Computed values

- SrCu2S2 in Pnma: DFT (r2SCAN) shear modulus 36.6 GPa, Young's modulus 95.2 GPa, Poisson ratio 0.30, density 5.15 g/cm³, hydrostatic bulk modulus 79.1 GPa, universal anisotropy index 0.19
- Bi12GeO20 in I23, interstitial Ge: DD-RSH-CAM (remark: further charges may be stable) transition level above valence band (+4/+2) 2.14 eV, transition level below conduction band (+4/+2) 2.13 eV, transition level above valence band (+2/0) 3.86 eV, transition level below conduction band (+2/0) 0.41 eV, transition level above valence band (0/-2) 4.04 eV, transition level below conduction band (0/-2) 0.23 eV
- Ga4Zn4Ba3 in Immm, No. 71: DFT (r2SCAN) resistivity times mean free path along worst axis 28.0 ×10⁻¹⁶ Ω m²
- Sn2ZrF8 in C2/m, No. 12: r2SCAN+SOC valence spin splitting 0.00 meV, valence spin splitting coefficient α 0.00 eV Å, conduction spin splitting 0.00 meV, conduction spin splitting coefficient α 0.00 eV Å
- Ga2Ca in P63/mmc, No. 194, without spin polarization: DFT (r2SCAN) energy of formation -0.60 eV/atom; vs lab value: Ga2Ca (P63/mmc): formation enthalpy -116 kJ/mol, or -0.402 eV per atom (at 298 K, by liquid-gallium solution calorimetry)
- Ti0.25Zr0.75B2 in P6/mmm, No. 191, random mixed crystal: DFT (r2SCAN) volume 9.9 Å³/atom
- MgSeO4 in Pmn21, No. 31: DFT (r2SCAN) calculated band gap 4.01 eV
- hexagonal C(0001)/hexagonal MoTe2(0001) interface: r2SCAN+rVV10 with HSE06 band edges (remark: this method failed a lab check: a barrier's change between two metals on one substrate) electron barrier 0.63 eV, hole barrier 0.58 eV